Calculated properties

crystal, space group, case, theory, result, observed
YMg4Cu2, Cmmm, -, DFT (r2SCAN), absorption of a small sphere in water (400 to 700 nm) 17 μm²/μm³; absorption of a small sphere in water (700 to 1350 nm) 3.8 μm²/μm³, -
Hf6C3N2O(100) surface, "C2/m, No. 12", film 6.8 angstroms in thickness, DFT-PBEsol, surface energy 2.11 J/m2, -
Cu2O, "Pn-3m, No. 224", Cu vacancy defect complexed with N on the O site, hybrid DFT (HSE06), net spin moment (charge 0) 2 μB; net spin moment (charge -1) 1 μB, -
CuO, F-43m, -, DFT-PBEsol, density of states within about 0.2 eV of the Fermi level 1.163 states/eV per atom; mean Fermi velocity 2.847 10⁵ m/s; shear modulus (Hill average) 17.05 GPa; Young's modulus (Hill average) 49.41 GPa; elastic constant C11 169.6 GPa; elastic constant C12 157.1 GPa, "CuO (C2/c): shear modulus 47 GPa (polycrystal, measured elastic data extrapolated to full density), Young's modulus 125 GPa (polycrystal, measured elastic data extrapolated to full density)"